First-principles data

When Cu2NiSn (alloy, Fm-3m) is measured, the formation enthalpy is -56.39 kJ/mol (298 K, tin solution drop calorimetry). PBE gives Cu2NiSn (Fm-3m) a heat of formation of 0.05 eV per atom.

In the lab, TiRu (Pm-3m) shows a formation enthalpy of -154 kJ/mol (by calorimetry). r2SCAN predicts that B2 TiRu has a heat of formation of -0.84 eV per atom.

HSE06 predicts that B replacing Hf (BHf) in glassy La18.18Hf18.18O63.64 (remark: this method missed its lab check; a learned potential made the glass; only 3 of 6 sites gave a value) has a SD of vertical charge transition level from E_VBM across defect sites (q: 0 → -1) of 0.10 eV.

r2SCAN predicts that the (110) RuFeIr4 surface (Pmmm) (slab thickness = 6.5 Å) has an electron work function of 5.23 eV.

r2SCAN+SOC gives Pt2Ge2TeS (P2_1) a cell volume per atom of 19.1 Å3/atom.

r2SCAN predicts that AlPO4 (P-1) has a me* of 0.67 m₀.

HSE06 predicts that inverse spinel cobalt orthotitanate (Imma) has a calculated band gap of 2.11 eV.

r2SCAN predicts that Ba4W2SO7 (C2/m) has a heat of formation of -2.40 eV per atom.

r2SCAN+U+rVV10 predicts that Cs4KMn3Br12 (Im-3m) has a net spin moment of 0.70 μB per atom.

Measurements on PbCO3 (Pnma) find a formation enthalpy of -699.1 kJ/mol (orthorhombic, 298 K). LDA gives cerussite (lead carbonate) (Pnma) a heat of formation of -1.63 eV per atom.

r2SCAN predicts that Np2AsON (P3m1) has a spectral position of the reflectivity minimum of 720 nm and a dip reflectivity R_dip of 40 %.

r2SCAN+rVV10 gives AgPtTe4 (C2/m) a free-carrier plasma energy without interband screening of 4.43 eV, a minimum unscreened ħω_p over polarizations of 3.90 eV, a lowest-energy plasmon of 17.66 eV, a localised surface plasmon Q factor (−ε1/ε2) for 633 nm light of 0.74, a solar absorptivity of the opaque material of 30 % and a luminous transmittance of a 10 nm thick film of 22 %.

r2SCAN gives LiTlCdO3 (P2_1/m) an E above hull of 48 meV per atom, a cohesion energy of 3.43 eV per atom, a ρ of 8.30 g/cc and a formation enthalpy with spin-orbit coupling of -1.207 eV per atom.

r2SCAN gives Ca10(PO4)6Te (P-3) a single-crystal elastic constant C15 of -5.0 GPa.

r2SCAN gives Ti8S3 (C2/m) a net spin moment of 0.01 μB per atom.

PBEsol predicts that Cs2MgGeTe4 (I-42m) has a me* of 0.42 m₀.

r2SCAN+rVV10 predicts that Ba3Te2 (R-3m) has an average QTAIM charge of Ba of 1.05 e and an average QTAIM charge of Te of -1.46 e.

PBEsol gives K2LiYI6 (Fm-3m) a minimum optical phonon frequency ω_min at the Γ point (imaginary modes negative) of -33.70 cm-1.

r2SCAN predicts that Fe2GeO5 (C2/c) has a bulk elastic modulus of 212 GPa.

r2SCAN predicts that Ni2GeP (Pbcm) has an average atomic basin volume of nickel from Bader analysis of 10.9 Å3, an average atomic basin volume of germanium from Bader analysis of 15.3 Å3 and an average atomic basin volume of phosphorus from Bader analysis of 14.9 Å3.

r2SCAN gives YCo6Sn6 (P6/mmm) a heat of formation of -0.04 eV per atom.

LDA predicts that krypton (Fm-3m) (under 6 GPa) has a directionally averaged hole effective mass (harmonic mean) of 0.868 m₀.

r2SCAN gives the (10-1) Sc6S5 surface (C2/m) (Sc6S5 termination above Sc6S5) a perpendicular relaxation of the outermost sulfur atoms away from the slab's central plane of 0.19 angstrom.

r2SCAN+rVV10 gives K2MnSnTe4 (I-42m) an absolute value of the nuclear quadrupole coupling constant of manganese of 9.17 MHz, a maximum manganese nuclear quadrupole resonance (NQR) frequency of 2.75 MHz, a Vzz(Sn) of -1.15 ×10²¹ V/m², a Sn quadrupolar asymmetry parameter ηQ of 0.00, a Vzz(Te) of 48.8 ×10²¹ V/m² and a Te quadrupolar asymmetry parameter ηQ of 0.35.